Simulation summary

r²SCAN+rVV10 run on monoclinic ZrO2 (110) covered by tetragonal Sn (101) finished: shortest distance across = 2.15 Å, interface dipole = 1.29 eV
HSE06 run on Li2GeSe3 in Cc, #9 finished: calculated band gap = 2.21 eV
r²SCAN+rVV10 run on Ni2Ac2Br in R-3m, #166 finished: width of hyperbolic range = 0.00 eV, mean interband ε2 from 800 to 2500 nm = 20
r²SCAN+rVV10 run on 2H-PbI2 in P-3m1 finished: volume = 42.3 Å³ per atom [expt.: volume 41.79 Å³/atom (diffraction)]
r2SCAN run on AuSc2 in P-62m, #189 finished: interband ε2 (3 eV) = 11, interband ε2 (5 eV) = 3.9
r²SCAN+SOC run on TlCrTe2 in P-3m1 finished: magnetic anisotropy constant = 1.17 MJ/m³, magnetic anisotropy energy = 0.83 meV per magnetic atom
r2SCAN run on NbTi2ScN4 in P2/m, #10 finished: quadrupole coupling size (Nb) = 11.8 MHz, highest NQR line (Nb) = 1.83 MHz
r²SCAN+rVV10 run on MoCuGeP3 in P3m1 finished: density = 5.29 g/cm³, energy above competing phases = 78 meV/atom, cohesive energy = 4.40 eV/atom, states at Fermi level = 0.17 per eV per atom
r²SCAN+SOC run on SrP2 in P21/c, electrons (remark: The undoped crystal's own electrons and holes change the coefficient by 10 μV/K or more up to 10¹⁸ per cm³ at 900 K, and the second set's often at heavier doping and lower temperature too. Those values hang on the gap, and on giving electrons and holes the same relaxation time. r2SCAN usually makes a gap too narrow. HSE06 gives these bands a gap of 1.44 eV) finished: Seebeck coefficient at 900 K (doping 1e+18 per cm³) = -588 μV/K, Seebeck coefficient at 900 K (doping 1e+19 per cm³) = -440 μV/K, Seebeck coefficient at 900 K (doping 1e+20 per cm³) = -257 μV/K, Seebeck coefficient at 900 K (doping 1e+21 per cm³) = -122 μV/K
DD-RSH-CAM run on Sn6SiO8 in F-43m, #216, point defect V_O, Wyck. 16e, frac. coords [0.9, 0.9, 0.9] (remark: The perfect crystal gains by a distortion that a defect or a carrier set off in another calculation, so it is probably unstable at 0 K, and these numbers are for the undistorted form) finished: transition level above valence band (-1/-2) = 2.30 eV, transition level below conduction band (-1/-2) = 0.40 eV
r²SCAN+SOC run on ordered CoAs0.75P0.25 in Pm, #6 finished: spin magnetisation = 0.15 T
r²SCAN+SOC run on Rh2ScAc3O9 in P-3m1, #164 finished: valence spin splitting = 0.00 meV, valence spin splitting coefficient α = 0.00 eV Å, conduction spin splitting = 0.00 meV, conduction spin splitting coefficient α = 0.00 eV Å
r2SCAN run on TiMn5Al4 in P4/mmm finished: absorption of a small sphere in water (400 to 700 nm) = 16 μm²/μm³, absorption of a small sphere in water (700 to 1350 nm) = 7.1 μm²/μm³
r²SCAN+rVV10 run on Ca11Sb10 in I4/mmm finished: states at the Fermi level = 0.25 per eV per atom
r2SCAN run on Pd3Sn2P in Cmc21 finished: reflectance (450 nm) = 55 %, reflectance (550 nm) = 57 %, reflectance (633 nm) = 59 %, reflectance (650 nm) = 60 %
r2SCAN run on CuMoO4 in P-1 finished: log moment slope with log volume = -0.04, hydrostatic bulk modulus = 51.6 GPa [expt.: CuMoO4 (γ, P-1): bulk modulus 68 GPa (third-order Birch-Murnaghan fit, B' = 3.1, high-pressure powder XRD)]
PBEsol run on PtPdCaGe2 in I-4m2, #119 finished: lowest optical phonon at the zone centre (negative if imaginary) = 63.09 cm⁻¹
r2SCAN run on Ga2FeBa4S6F4 in Pnma, #62 finished: electrons per atom (filled shells, Ga 4p) = 1.2, band centre from the valence band top (filled shells, Ga 4p) = -4.07 eV, electrons per atom (filled shells, S 3p) = 4.9, band centre from the valence band top (filled shells, S 3p) = -2.80 eV, electrons per atom (filled shells, F 2p) = 5.7, band centre from the valence band top (filled shells, F 2p) = -5.06 eV
r²SCAN with HSE06 band edges run on orthorhombic MgSiN2, point defect V_Mg (remark: further charges may be stable) finished: emission width at 300 K (electron capture at charge -1) = 0.63 eV
r²SCAN+rVV10 run on AgK2SbS4 in Pnn2, #34 finished: field gradient Vzz (Sb) = 1.97 ×10²¹ V/m², field gradient's asymmetry (Sb) = 0.65, quadrupole coupling size (Sb) = 25.9 MHz, highest NQR line (Sb) = 7.25 MHz
HSE06 run on Sc2InS in C2/m finished: calculated band gap = 0.00 eV
r2SCAN run on In2CoSc5 in Pbam, #55 finished: net magnetic moment = 0.00 μB per atom
r²SCAN+rVV10 run on cotunnite-type BaI2 finished: elastic constant (C44) = 7.8 GPa, elastic constant (C55) = 9.2 GPa, elastic constant (C66) = 16.6 GPa
r²SCAN+U shifted to the HSE06 gap run on Cr3Co3Te2O16 in Cm, #8 finished: refractive index at long wavelengths = 2.47, electronic permittivity = 6.11, refractive index at 589 nm = 2.50
r²SCAN+rVV10 run on AuTlCl5 in P-1, #2 finished: formation energy = -0.70 eV per atom
r2SCAN run on RbErP2O7 in P21/c (remark: 4f levels left out) finished: energy above hull = 0.0 meV/atom, density = 4.05 g/cm³
r²SCAN+rVV10 run on AgIn5Te8 in C2 finished: field gradient Vzz (Ag) = 1.18 ×10²¹ V/m², field gradient's asymmetry (Ag) = 0.12
r2SCAN run on Sn6Rh6Sr in Immm, #71 finished: plasma frequency = 3.91 eV, rms Fermi velocity = 6.12 ×10⁵ m/s, resistivity times mean free path = 22.0 ×10⁻¹⁶ Ω m², lowest plasma frequency = 1.81 eV, highest plasma frequency = 6.24 eV, resistivity times mean free path along best axis = 9.08 ×10⁻¹⁶ Ω m²
r2SCAN run on Ru2Sm3Ge4 in C2/m, #12 finished: states at the Fermi level per eV per atom of its element (Sm 5d) = 0.47, states at the Fermi level per eV per atom of its element (Ru 4d) = 0.63, states at the Fermi level per eV per atom of its element (Ge 4s) = 0.029, states at the Fermi level per eV per atom of its element (Ge 4p) = 0.21
r²SCAN+rVV10 run on AlHg2CuSe4 in I-4, #82, calculated at 300 K finished: median free path (heat carriers) = 23 nm, median speed (heat carriers) = 1.6 km/s, median lifetime (heat carriers) = 14 ps
r²SCAN with HSE06 band edges run on Mg4CdS5 in I-4m2, Li on Mg's site, site 4e at 0 0 0.4 finished: emission width at 300 K (electron capture at charge 0) = 0.53 eV
r²SCAN+D3(BJ)-ATM run on chalcopyrite CuInS2 in I-42d, +3% biaxial strain in the (001) plane finished: calculated smallest direct gap = 0.262 eV [expt.: unstrained CuInS2 (chalcopyrite, I-42d): band gap 1.54 eV (298 K)]